compound  symmetry  system  functional  magnetic ions' share of the states at the poorer edge of the gap by DMFT, taken as 0 if there is no gap or a wide band sets it [%]  electronic heat capacity coefficient by DMFT [mJ/(mol K²)]  measured
NiSeS  P2/m, monoclinic  double counting: fixed, kelvin: 600  PBEsol+DMFT at 600 K with a fixed double counting  0.0  11.4  -
Ti6NaCl16  P-3m1, trigonal  double counting: following, kelvin: 600  PBEsol+DMFT at 600 K  0.0  193  -
Ni5Rb2Se5  I4/m, tetragonal  double counting: fixed, kelvin: 600  PBEsol+DMFT at 600 K with a fixed double counting  0.0  72  -
Ni4BaS4  Cmmm, orthorhombic  double counting: fixed, kelvin: 600  PBEsol+DMFT at 600 K with a fixed double counting  0.0  52.2  -
Co3FeSe8  R-3  double counting: fixed, kelvin: 600  PBEsol+DMFT at 600 K with a fixed double counting  0.0  66  -
V3Ni3S8  Cm, monoclinic  double counting: fixed, kelvin: 600  PBEsol+DMFT at 600 K with a fixed double counting  0.0  50  -
NbVSe4  P-6m2  double counting: fixed, kelvin: 600  PBEsol+DMFT at 600 K with a fixed double counting  0.0  25.2  -
Sr2RhO4 (distrontium rhodate)  Cmce, orthorhombic  double counting: following, kelvin: 600  PBEsol+DMFT at 600 K  0.0  21.0  Sr2RhO4 (I41/acd): Sommerfeld coefficient 17.71 mJ/(mol K²) (from 1.5 to 7 K, from the heat capacity, on a single crystal)
anti-PbO-type cobalt(II) selenide (CoSe)  -  double counting: fixed, kelvin: 600  PBEsol+DMFT at 600 K with a fixed double counting  0.0  13.6  -
FeCoS4  P2_1/c, monoclinic  double counting: fixed, kelvin: 600  PBEsol+DMFT at 600 K with a fixed double counting  0.0  30.6  -
1T-vanadium disulfide (VS2)  -  double counting: fixed, kelvin: 600  PBEsol+DMFT at 600 K with a fixed double counting  0.0  11.4  -
Fe2CoNiSe8  P2_1/c, monoclinic  double counting: fixed, kelvin: 600  PBEsol+DMFT at 600 K with a fixed double counting  0.0  50  -